LaZn (Pm3̄m, #221) | r²SCAN | density of states within about 0.2 eV of the Fermi level 0.904 states/eV per atom | mean Fermi velocity 4.622 10⁵ m/s
AgBiO₂ (R3̄m, #166) | r²SCAN | calculated least direct gap 2.30 eV
KAuS5 (Ibam) | HSE06@PBE | calculated band gap 2.6 eV
AlBGa₂N₄ (P4̄2m, #111), (001)-plane biaxial strain: +0.75% | PBEsol | strain normal to the (001) plane -0.761 %
BBrO₃Sn₂ (P321, #150), gap: G0W0 | the Bethe-Salpeter equation (on r2SCAN's bands, from G0W0's gap) | calculated photon energy of the first bright exciton (counted from G0W0's gap) 3.89 eV
Bi₂K₂NaSc (Ibam, #72) | r2SCAN+rVV10 | formation energy -0.7 eV per atom
Hf2ZrSSe5 (Cm) | PBE+D3(BJ) | density 6.751 g/cm³ | mean distance to the nearest neighbour 2.626 Å | lattice constant a 13.66 Å | lattice constant b 3.709 Å | lattice constant c 8.804 Å | β of the conventional cell 105.3 °
crystal of CuGaS₂ with beryllium doping of 10^18.5 per cm³, thermally annealed at 375 °C following 950 °C growth at anion share 1 and copper share 1 under hydrogen at 10^−1.5 bar | VASP (PBEsol) (remark: hydrogen from H2 or its compound with the anion, whichever gives it the lower chemical potential) | supersaturation -0.565 eV
9R perovskite BaO₃Si | r²SCAN | bulk modulus 149 GPa
CuHgI₅K₂ (Cc, #9) | r2SCAN+rVV10 | density 4.64 g/cm³ | energy above competing phases 19 meV/atom | cohesive energy 2.44 eV/atom
Ge₂LaSi₂ (P3̄m1, #164) | r²SCAN (remark: without LO-TO splitting) | highest zone-center phonon 323 cm⁻¹
FeLiPd₂ (P4/mmm, #123) | r²SCAN | largest atomic moment 3.41 μB | magnetisation 0.00 T | size of the spin polarisation at Fermi level 0.0 % | lead of parallel spins over the best other order -60 meV per magnetic atom
BiPtSe (P2₁3, #198) | r²SCAN | volume 23 Å³ per atom
ordered Sc₀.₇₅In₀.₂₅N (R3̄m, #166), neutral indium vacancy, 32-atom simulation cell, with respect to the elemental phases | PBEsol | formation energy 4.9 eV
K₂Li₂Se₄Ti (C222, #21) | r²SCAN | frequency of the strongest Raman line 220 cm⁻¹ | scattering efficiency of the strongest Raman line above 50 cm⁻¹ 759.7 10⁻⁹ per cm and steradian | scattering efficiency of all the Raman lines above 50 cm⁻¹, longitudinal ones aside 1824.8 10⁻⁹ per cm and steradian | share of the strongest Raman line in the area of all above 50 cm⁻¹, longitudinal ones aside 42 % | highest vibration at Γ, without the longitudinal shift 472 cm⁻¹
Cl₆CrInK₂ (R3̄m, #166) | r2SCAN+U | density 2.53 g/cm³ | energy above competing phases 70 meV/atom
ZnIr2S4 (Fd-3m) | r2SCAN+rVV10 | formation energy -0.6 eV per atom
Co2TiO4 (Imma) | PBE | density 5.14 g/cm³ | energy above competing phases 136 meV/atom | cohesive energy 5.66 eV/atom | states at Fermi level 0.55 per eV per atom; vs experiment: Co2TiO4 (spinel, Fd-3m): density = 5.07 g/cm³ (X-ray density)
hexagonal La₂O₂S (P3̄m1, #164), at 8 gigapascals | PBE | volume 19 Å³ per atom; vs experiment: La2O2S (P-3m1) at ambient pressure: volume = 19.70 Å³/atom (diffraction)
ordered Zr₀.₅Hf₀.₅N (R3̄m, #166) | PBEsol | elastic constant C13 195.2 GPa | elastic constant C33 436.6 GPa | elastic constant C44 210.3 GPa | Poisson's ratio (Hill average) 0.252 | longitudinal speed of sound in a polycrystal 6.840 km/s | transverse speed of sound in a polycrystal 3.941 km/s
F₆NaP (Fm3̄m, #225), +4.5% equibiaxial strain in (001), other strain components zero | CHGNet 0.3.0 (machine-learned potential) | energy relative to the unstrained cell 8.896 meV/atom | mean in-plane stress, positive in tension 1.851 GPa
Cu₂FeMnS₄ (Pmn2₁, #31) | r²SCAN | density 4.10 g/cm³ | cohesive energy 4.03 eV/atom | states at Fermi level 0.432 per eV per atom
Be (P63/mmc), at 2.5 GPa | PBE+D3 | resistivity times mean free path, ρλ (along c) 24.95 10⁻¹⁶ Ω m²
F₄MnO₂Te (P1̄, #2) | r2SCAN+U | density 4.36 g/cm³ | energy above competing phases 79 meV/atom
MnOSbY (P4/nmm, #129) | r2SCAN+rVV10 | largest atomic moment 3.95 μB | magnetisation 0.00 T | lead of parallel spins over the best other order -342 meV per magnetic atom
CaF2-type NiSi₂(111), spin-restricted | r2SCAN+rVV10 | work function 4.7 eV; vs experiment: NiSi2 (Fm-3m): work function = 5.03 eV
CsP₂Pt₃Ru (P4/nmm, #129) | r²SCAN | calculated band gap 0.0 eV
Ca₃Ga₂O₈Ti (Pc, #7) | r²SCAN | formation energy -2.9 eV per atom
Sc3AlN4 (R-3m) | PBE (remark: doubtful: the gap is so narrow that the bands may be inverted) | hole mass (harmonic mean over directions) 0.414 m_e
LuAgSe2 (P-3m1), temperature: 300, carriers: holes, doping: 19 | phonons at Γ and the response to a field (r2SCAN+rVV10) | static permittivity, as AMSET was given it 19.9 | polar phonon's effective energy 20 meV
Sc3AlN (Pm-3m) | PBEsol | formation energy -1.2 eV per atom
LiScAs2O7 (C2) | HSE06 | calculated least direct gap 6.00 eV